According to r²SCAN+rVV10, BiCs<sub>5</sub>H<sub>2</sub> in Cmcm, no. 63 has an average net Bader charge per Cs atom of 0.67 e, an average net Bader charge per Bi atom of -1.84 e and an average net Bader charge per H atom of -0.76 e.

At the r2SCAN meta-GGA level, gallium niobate in Pnc2, no. 30 (at 300 K) shows a cubic anharmonic force as a percentage of the harmonic force at classical thermal displacements of 13, a percent of heat-carrying phonon scattering due to four-phonon processes of 6 and a coherence contribution to lattice thermal conductivity in percent of 12.

At the r2SCAN meta-GGA level, PtPd<sub>4</sub>Ta in C2/m, no. 12 shows a DOS at E<sub>F</sub> of 0.71 per eV per atom.

According to TASK, RaN2 in C2/c (-1.5% biaxial strain in the (010) plane) has a density of states within about 0.2 eV of the Fermi energy of 0.592 states/eV per atom.

At the r²SCAN+rVV10 level, cubic SrMg(110) on top of tetragonal ZnGeAs<sub>2</sub>(101) (remark: this method failed a lab check: work of separation) shows a work of separation of 1.62 J m⁻².

According to r²SCAN+U, LiCoP2O7 in P21 has a largest sphere-integrated spin magnetic moment of 3.06 μ_B, an average spin splitting in the highest 1 eV of occupied states of 0.020 eV, a mean spin splitting ⟨ΔE<sub>s</sub>⟩ of the empty bands (lowest 1 eV) of 0.002 eV and an altermagnetic stabilisation energy, min E<sub>other</sub> − min E<sub>AM</sub> of 0.1 meV per magnetic atom.

According to r²SCAN+rVV10, SnS2 in R-3m has a net magnetization of 0.00 μB/atom.

According to HSE06 hybrid DFT, Mg<sub>4</sub>Sb<sub>2</sub>O<sub>9</sub> in P-3c1, no. 165 has an ion-clamped dielectric constant of 3.29, a refractive index (RI) of 1.81, a Δn of 0.003, an optical reflectivity at photon energies below E<sub>g</sub> of 0.084 and an electronic polarisability of 16.7 Å³ per formula unit.

According to r2SCAN meta-GGA, the sodium yttrium orthosilicate(121) surface in Pnma, no. 62 has a surface energy per unit area of 1.24 J m⁻².

According to SCAN, delafossite cuprous chromite has a formation energy from the elements of -1.82 eV per atom. Experimentally, it has a formation enthalpy of -670.8 kJ/mol (delafossite 3R, powder, 298 K, third-law analysis of literature emf data with measured heat capacity).

According to DFT (PBEsol), neutral Rh on the Zn site (next to 4 Rh and 4 Zn) in Zn<sub>5</sub>Rh<sub>5</sub>Sr<sub>2</sub> in Pmmm, no. 47 (24-atom cell, from the pure elements) has a formation enthalpy of 0.63 eV.

According to r²SCAN+rVV10, the In<sub>2</sub>Ba<sub>4</sub>Te<sub>2</sub>S<sub>5</sub>(101) surface in P4/mbm, no. 127 (terminated by half a layer of S, with S and BaInS beneath, from the bulk band edges) has an E<sub>vac</sub> − E<sub>VBM</sub> of 5.31 eV.

According to HSE06 hybrid DFT, Cr<sub>2</sub>SrC<sub>2</sub> in I4/mmm, no. 139 (-1% biaxial strain in the (001) plane) (remark: doubtful) has a lowest Γ-point phonon frequency excluding acoustic modes (imaginary reported as negative) of 74.51 cm⁻¹.

At the AM05 level, MnSiAl in P4<sub>2</sub>/mmc, no. 131 shows a net magnetization of 0.31 μB/atom.

According to r2SCAN meta-GGA, βII-lithium zinc silicate has a n (E ∥ a) of 1.719, a refractive index for polarisation parallel to the b-axis of 1.652 and a refractive index for polarisation parallel to the c-axis of 1.702.

According to r²SCAN+rVV10, lead(II) oxide in Pmn2<sub>1</sub>, no. 31 (at 300 K) has a median MFP of heat-carrying phonons of 12 nm, a median group speed of heat-conducting phonon modes of 1.8 km s⁻¹ and a median relaxation time of heat-carrying phonons of 6.9 ps.